With DFT-PBEsol, we obtain for a (100)-oriented Mo1 V6 surface (space group C2/m, monoclinic) (13.3-Å-thick slab) a density of states within about 0.2 eV of the Fermi level of 1.455 states/eV per atom. Calculations on CuNCO (space group Cm) with rVV10 (remark: without LO-TO splitting) yield a highest zone-center phonon of 2167 cm-1. Calculations on Mo-site Ir (Ir(Mo)) in A15 Mo3Si (1/24 substitution) with DFT-r2SCAN yield a lattice constant a of 4.883 Å, a mean distance from the doped site to its 14 nearest neighbours of 2.843 Å and a change in volume per atom of -0.107 %. With DFT-r2SCAN, we obtain for the (110) surface of spinel MgGa2O4 (space group Fd-3m) (ending in half a plane of O over half a plane of Ga, half a plane of O and MgGaO2, from the bulk band edges) a surface ionization energy of 7.58 eV. Calculations on Co4 Mn1 Sn6 (space group Cm, monoclinic) with DFT-r2SCAN yield a states at the Fermi level of 0.43 per eV per atom. Calculations on Li1 N1 O3 (space group R-3c, rhombohedral) (+1.5% uniaxial strain parallel to [1-100]) with DFT-PBEsol yield a static dielectric constant of 7.2. Calculations on Ir2 Pd1 Zr1 (space group P4/mmm, tetragonal) with PET-OMAD-S (machine-learned potential) yield a lowest optical phonon at the zone centre (negative if imaginary) of 125.3 cm⁻¹. With DFT-HSE06, we obtain for Y-site Mg (Mg(Y)) in B1 O12 S3 Y1 (space group C2/c, monoclinic) (remark: further charges may be stable) a transition level above valence band (0/-1) of 0.97 eV and a transition level below conduction band (0/-1) of 6.60 eV. With DFT-r2SCAN, we obtain for Ba2 In1 Rh2 (space group Immm, orthorhombic) a mean Bader charge (Ba) of 1.09 e, a mean Bader charge (Rh) of -1.07 e and a mean Bader charge (In) of -0.05 e. Calculations on Cu1 F8 Li6 (space group I4/mmm, tetragonal) with r²SCAN+U yield a volume of 9.0 Å³/atom. Experimentally, Tl2TeBr6 (P4/mnc) has a volume of 33.10 Å³/atom (diffraction). Calculations on Tl2TeBr6 (space group P4/mnc) with r²SCAN+D3 (remark: D3 may have made this false) yield a volume of 34.2 Å³/atom. Calculations on BaZn2Al4 (space group Cmmm) with DFT-r2SCAN yield a field gradient Vzz (Ba) of 1.23 ×10²¹ V/m², a field gradient's asymmetry (Ba) of 0.37, a quadrupole coupling size (Ba) of 7.05 MHz and a highest NQR line (Ba) of 3.60 MHz. With DFT-r2SCAN, we obtain for a (201)-oriented ordered ScSe0.75S0.25 surface (space group Cmmm, orthorhombic) (top layer Sc, then Sc2Se3S) an outer atoms move out from slab middle (Sc) of -0.33 Å. Calculations on Ba4 Cl1 Se3 (space group I4/mmm, tetragonal) with r²SCAN+rVV10 yield a permittivity at 633 nm (ε1) of 2.4 and a permittivity at 633 nm (ε2) of 0.14. With r²SCAN+rVV10, we obtain for amorphous Hf58Si29Ti13 oxide (remark: a learned potential made the glass) an electronic dielectric constant of 3.75 and a static dielectric constant of 14.6. With DFT-r2SCAN, we obtain for Ca4TlPb3 (space group P4/mmm) an electrons per atom (filled shells, Pb 6p) of 3.4 and a band centre from the Fermi level (filled shells, Pb 6p) of -1.85 eV.